Mn₃ScO₆ (space group No. 73)
functional: DFT-r2SCAN
cell volume per atom: 11 A^3/atom

Be4Se3S (space group I4mm)
functional: r2SCAN+D3(BJ)
cell volume per atom: 18 A^3/atom

Zn₂NiSeO₆ (space group No. 146)
functional: r2SCAN+U
cell volume per atom: 10 A^3/atom

GeCu2O4 (space group C2/c)
functional: DFT-r2SCAN
cell volume per atom: 11 A^3/atom

InAl5PSb5 (space group P3m1)
functional: revPBE0
cell volume per atom: 29 A^3/atom

Ga₂Ge₇ (space group No. 51)
functional: DFT-PBEsol
cell volume per atom: 22 A^3/atom

Ta₂RuPt (space group No. 65), -0.8% uniaxial strain along [001]
functional: DFT-PBEsol
cell volume per atom: 16 A^3/atom

Pt2Ag5Au5 (space group Pmmm), +2% uniaxial strain along [010]
functional: DFT-PBEsol
cell volume per atom: 17 A^3/atom

BaSrAg₂Ga₆ (space group No. 38)
functional: DFT-HSE06
cell volume per atom: 23 A^3/atom

Ba₂Pd₃Ge₅ (space group No. 72)
functional: DFT-r2SCAN
cell volume per atom: 21 A^3/atom

NbTaTi₂O₈ (space group No. 21)
functional: DFT-PBEsol
cell volume per atom: 12 A^3/atom

B19′ NiTi
functional: MS-PBEl
cell volume per atom: 14 A^3/atom
experimental value: volume = 13.64 Å³/atom (diffraction)

wurtzite ZnO, -1.2% biaxial strain in the (10-10) plane
functional: DFT (LDA)
cell volume per atom: 11 A^3/atom
experimental value: unstrained ZnO (P63mc): volume = 11.80 Å³/atom (diffraction)

Ni3Cu (space group Pm-3m)
functional: DFT-r2SCAN
cell volume per atom: 11 A^3/atom

BeCdGe₂As₄ (space group No. 121)
functional: DFT-r2SCAN
cell volume per atom: 22 A^3/atom

Pd4AuTe8 (space group R-3m)
functional: r2SCAN+rVV10
cell volume per atom: 27 A^3/atom